* fcc indium, spin-orbit: if heavy: r2SCAN with the coupling to phonons Sommerfeld constant from r2SCAN with any spin-orbit coupling correction included 2.62 mJ/(mol K²); vs measured: In (I4/mmm): Sommerfeld coefficient = 1.672 mJ/(mol K²)
* LaRh3B2 [P6/mmm], spin-orbit: if heavy: r2SCAN with the coupling to phonons Sommerfeld constant from r2SCAN with any spin-orbit coupling correction included 12.67 mJ/(mol K²); vs measured: Sommerfeld coefficient = 11.82 mJ/(mol K²) (from the heat capacity, on a polycrystal)
* Mo3S4 [R-3]: r2SCAN with the coupling to phonons Sommerfeld constant from r2SCAN with any spin-orbit coupling correction included 23.18 mJ/(mol K²); vs measured: Sommerfeld coefficient = 28 mJ/(mol K²) for Mo6S8 (Chevrel, heat capacity)
* beryllium (Be) [R-3m], spin-orbit: if heavy: r2SCAN with the coupling to phonons Sommerfeld constant from r2SCAN with any spin-orbit coupling correction included 0.14 mJ/(mol K²); vs measured: Be (hex, P63/mmc): Sommerfeld coefficient = 0.17 mJ/(mol K²)